Calculated properties

We ran GW (G0W0@r2SCAN) on CsAgCl2 (cesium silver chloride) in Cmcm and found that its calculated direct gap Eg^dir is 5.06 eV, its renormalisation factor Z at the valence-band maximum is 0.79, its QP weight at the CBM is 0.84, its calculated energy gap including spin-orbit interaction is 4.57 eV and its calculated Eg^dir (with SOC) is 5.00 eV. Experiment gives it an optical gap of 4.38 eV (powder, indirect, microcrystals grown with NaCl additive (Na/Ag = 0.5), Tauc plot).
When Tl2Ag2ZrSe4 (thallium silver zirconium selenide) in C2/m is calculated with r2SCAN+rVV10, the calculated direct gap Eg^dir is 0.62 eV and the calculated energy gap including spin-orbit interaction is 0.56 eV.
We ran r²SCAN on Ac2RuO6 in P21/c and found that its calculated direct gap Eg^dir is 0.11 eV and its calculated energy gap including spin-orbit interaction is 0.07 eV.
We ran r²SCAN on Cu2CdB2O6 in P21/c and found that its calculated direct gap Eg^dir is 1.44 eV.
When CsNaNpCl6 in P-31c is calculated with r2SCAN+U, the calculated direct gap Eg^dir is 2.53 eV and the calculated energy gap including spin-orbit interaction is 2.29 eV.
We ran HSE on Ba4FeNbO8 (barium iron niobium oxide) in P21/c and found that its calculated direct gap Eg^dir is 4.12 eV.
We ran HSE on natisite-type Na2TiGeO5 and found that its calculated direct gap Eg^dir is 5.51 eV and its calculated energy gap including spin-orbit interaction is 5.33 eV.
When CuSbOS in Pbcm is calculated with HSE, the calculated direct gap Eg^dir is 1.57 eV, the calculated energy gap including spin-orbit interaction is 1.53 eV and the calculated Eg^dir (with SOC) is 1.55 eV.
When KMgCoH6 (potassium magnesium cobalt hydride) in P312 is calculated with HSE, the calculated direct gap Eg^dir is 4.52 eV and the calculated energy gap including spin-orbit interaction is 4.22 eV.
When silver gallate in I-42d is calculated with HSE, the calculated direct gap Eg^dir is 1.75 eV and the calculated energy gap including spin-orbit interaction is 1.56 eV. In experiments on AgGaO2 (Pna21), the band gap is 2.2 eV (powder). In experiments on AgGaO2 (α, delafossite, R-3m), the band gap is 2.38 eV.
We ran r²SCAN on Na2Pt(BO3)2 in R-3 and found that its calculated direct gap Eg^dir is 2.62 eV and its calculated energy gap including spin-orbit interaction is 2.57 eV.
We ran r2SCAN+U on KCaNpCl6 (potassium calcium neptunium chloride) in P-31c and found that its calculated direct gap Eg^dir is 2.93 eV and its calculated energy gap including spin-orbit interaction is 2.75 eV.
When ScAlCO in P63mc is calculated with HSE, the calculated direct gap Eg^dir is 3.45 eV.
We ran HSE on fluorite-type barium difluoride and found that its calculated direct gap Eg^dir is 8.87 eV and its calculated energy gap including spin-orbit interaction is 8.75 eV. Experimentally, it has a smallest direct gap of 11.0 eV (fluorite, single crystal, Γ15-Γ1 interband transition, above exciton peak, reflection spectra) and a band gap of 10.6 eV (probably a direct gap, at 298 K, by two-photon absorption).
We ran HSE on B2C3N6 in R-3c and found that its calculated direct gap Eg^dir is 3.61 eV, its ρ_calc is 1.02 g/cm3 and its formation energy with respect to competing phases is 384 meV per atom.
We ran HSE on K2SrPbO4 (potassium strontium lead oxide) in P2/m and found that its calculated direct gap Eg^dir is 2.53 eV, its calculated energy gap including spin-orbit interaction is 2.42 eV and its calculated Eg^dir (with SOC) is 2.55 eV.
We ran r2SCAN+rVV10 on K3Pr2DyTe6 (potassium praseodymium dysprosium telluride) in C2/m (remark: 4f levels left out) and found that its calculated direct gap Eg^dir is 2.06 eV, its calculated energy gap including spin-orbit interaction is 1.23 eV and its calculated Eg^dir (with SOC) is 1.94 eV.
We ran HSE on Ag10Ge4O13 in P-1 and found that its calculated direct gap Eg^dir is 1.21 eV.
We ran HSE on Zn2Ge3O8 in P4332 and found that its calculated direct gap Eg^dir is 4.63 eV and its calculated energy gap including spin-orbit interaction is 4.58 eV.
When C16H16CoN2O4 in P-1 is calculated with HSE, the calculated direct gap Eg^dir is 2.93 eV.
When RbPuVCl6 (rubidium plutonium vanadium chloride) in P-31c is calculated with HSE, the calculated direct gap Eg^dir is 2.82 eV.
When Ca2RuH6 (calcium ruthenium hydride) in Fm-3m is calculated with HSE, the calculated direct gap Eg^dir is 3.91 eV and the calculated energy gap including spin-orbit interaction is 3.86 eV.
When Zn4PSe2I in I-42m is calculated with HSE, the calculated direct gap Eg^dir is 2.30 eV and the calculated energy gap including spin-orbit interaction is 2.15 eV.
We ran HSE on Cs3YSc2Te6 (cesium yttrium scandium telluride) in C2/m and found that its calculated direct gap Eg^dir is 2.32 eV, its calculated energy gap including spin-orbit interaction is 1.36 eV and its calculated Eg^dir (with SOC) is 2.00 eV.